First-principles data

MgSiO₃ [Pbcn, no. 60], positive charge carriers (holes)
functional: HSE06 with spin–orbit coupling
S at carrier concentration 1e+18 cm⁻³ and T = 600 K: 756 μV K⁻¹
S at carrier concentration 1e+19 cm⁻³ and T = 600 K: 558 μV K⁻¹
S at carrier concentration 1e+20 cm⁻³ and T = 600 K: 359 μV K⁻¹
S at carrier concentration 1e+21 cm⁻³ and T = 600 K: 162 μV K⁻¹

Sb₃AsS₄Br₃Cl [P1, no. 1]
functional: r²SCAN
V/N: 28.6 Å³/atom

ordered Mg₀.₅Cd₀.₅S [C2/m, no. 12]
functional: r²SCAN
average Bader volume per Mg atom: 5.9 Å^3
average Bader volume per Cd atom: 15.9 Å^3
average Bader volume per S atom: 27.2 Å^3

YNpCl₆ [C2, no. 5]
functional: r2SCAN+rVV10
fully spin-polarised energy range at the top of the valence band: 2.67 eV
spin splitting between the conduction band edges: 0.66 eV

Sr₅(PO₄)₃Br [P6₃/m, no. 176]
functional: r²SCAN
pressure coefficient of the band gap dE_g/dP: 66.0 meV/GPa
calculated band gap volume deformation potential: -4.65 eV
calculated hydrostatic deformation potential of the lowest direct gap (dE/d ln V): -5.13 eV
K: 70.4 GPa

Tm₂Ru₃Ge₅ [Ibam, no. 72]
functional: r²SCAN
average Tm Bader charge: 1.68 e
average Ru Bader charge: -0.77 e
average Ge Bader charge: -0.21 e

SrAuScSe₃ [P2₁/m, no. 11]
functional: r2SCAN with spin–orbit coupling
remark: The undoped crystal's own electrons and holes change the coefficient by 10 μV/K or more up to 10¹⁹ per cm³ at 300 K, up to 10²⁰ at 600 K and up to 10²⁰ at 900 K, and the second set's often at heavier doping and lower temperature too. Those values, of which some even have their sign reversed, hang on the gap, and on giving electrons and holes the same relaxation time. r2SCAN usually makes a gap too narrow. HSE06 gives these bands a gap of 0.50 eV
intrinsic carrier conc. (T = 300 K): 3.5e+18 cm^-3
intrinsic carrier conc. (T = 600 K): 2.1e+19 cm^-3
intrinsic carrier conc. (T = 900 K): 5.1e+19 cm^-3

C₆H₂₁BN₃P [Cc, no. 9]
functional: r2SCAN+rVV10
occupation n_3p per P atom: 2.0
DOS-weighted average of E − E_VBM over occupied P 3p states: -5.70 eV
occupation n_2p per N atom: 3.5
DOS-weighted average of E − E_VBM over occupied N 2p states: -4.00 eV

In₂AlSb₃ [I-4m2, no. 119]
functional: r2SCAN+rVV10
D_calc: 5.26 g cm⁻³
signed distance to the hull of all other phases (positive above): 8 meV per atom
cohesive energy: 3.11 eV per atom

wurtzite BP
functional: r²SCAN
calculated bandgap energy: 1.19 eV
experiment: BP (F-43m): band gap = 2.0 eV (300 K)

cinnabar-type HgSe, Li_{Hg}
functional: r2SCAN+rVV10 with HSE06 band edges
remark: further charges may be stable
(+1/-1) thermodynamic transition level above the valence band edge: 0.30 eV
(+1/-1) thermodynamic transition level below the conduction band edge: 1.12 eV

Li₃Pt₂As [I4₁/amd, no. 141]
functional: r²SCAN
As-site Vzz: 4.59 ×10²¹ V/m²
asymmetry parameter η of the As EFG tensor: 0.00
As quadrupolar coupling magnitude: 34.5 MHz
max. NQR freq. (As): 17.2 MHz